Simulation summary

crystal, space group, case, method, remark, result, measured
HgGa4Sb4Se, "R3m, rhombohedral", "germanium dopant on a gallium site (site 4 of 4), 1 out of 16", DFT-LDA, -, calculated gap between filled and empty levels 0.000 eV, -
Mo4STe7, P1, "neutral Mo vacancy (site 2 of 4), 24-atom cell", rVV10, -, calculated gap between filled and empty levels 0.000 eV, -
Hg4SSe2Te, "P1, triclinic", "neutral mercury vacancy (next to 1 S, 1 Se and 2 Te), 32-atom host supercell", HSE06 hybrid DFT, -, calculated gap between filled and empty levels 0.000 eV, -
SrBi2Al2O7, R32, "Pb substituting for Bi, 1 in 8", DD-RSH-CAM, -, calculated gap between filled and empty levels 3.283 eV; net spin moment of the cell 1 μB; largest spin moment on one atom 0.202 μB, -
TlSe-type In0.5Ga0.5Te, -, "gold dopant on an indium site, x_Au = 25%", rSCAN, -, calculated gap between filled and empty levels 0.000 eV, -
K3Nb2BiO9, P-3m1, "S substituting for O (next to 2 Nb), 1 in 18", DD-RSH-CAM, -, calculated gap between filled and empty levels 1.300 eV, -
Mg2Si, Fm-3m, "Ge substituting for Mg, 1 in 16", HSE06 hybrid DFT, -, calculated gap between filled and empty levels 0.000 eV, -
MgZnSn3O8 (magnesium zinc tin oxide), "Cm, monoclinic", "neutral tin vacancy (site 2 of 2), 26-atom host supercell", PBE0, -, calculated gap between filled and empty levels 2.075 eV; net spin moment of the cell 4 μB; largest spin moment on one atom 0.848 μB, -
Ruddlesden–Popper Sr3Ti2O7, I4/mmm, "Cd substituting for Ti, 1 in 8", DD-r2SCANH, -, calculated gap between filled and empty levels 0.000 eV, -
open-framework Si (Si24), -, "rhodium at a substitutional site (site 3 of 3), 1 out of 36", vdW-DF-cx, "doubtful: the moment doesn't fit the electron count, so bands are partly filled on this k-mesh", calculated gap between filled and empty levels 0.000 eV, -
Zr2TiSe6 (zirconium titanium selenide), "P-3m1, trigonal", "neutral interstitial hydrogen, 36-atom host supercell", MS1, -, calculated gap between filled and empty levels 0.000 eV, -
InBiTe, Pnma, "Sb substituting for Te, 12.5% Sb", B3PW91, -, calculated gap between filled and empty levels 0.000 eV, -
LaBiTe, P4/nmm, "I substituting for Te, 1 in 8", r2SCAN meta-GGA, -, calculated gap between filled and empty levels 0.000 eV, -
ordered GeS0.5Se0.5, "P3m1, trigonal", "chlorine dopant on a sulfur site (site 1 of 3), 1 out of 12", GGA-PBEsol, -, calculated gap between filled and empty levels 0.000 eV; calculated widest gap near the Fermi level 0.203 eV, "undoped GeS0.5Se0.5 (alloy, Pnma): band gap = 1.28 eV (optical absorption)"
HgZn7S7Te, Pm, "Ag substituting for Zn (site 7 of 7), 1 in 14", DFT-LDA, -, calculated gap between filled and empty levels 0.000 eV, -
clinopyroxene CoGeO3, -, "gallium dopant on a germanium site, 1 out of 8", GGA-PBEsol, -, calculated gap between filled and empty levels 0.000 eV, -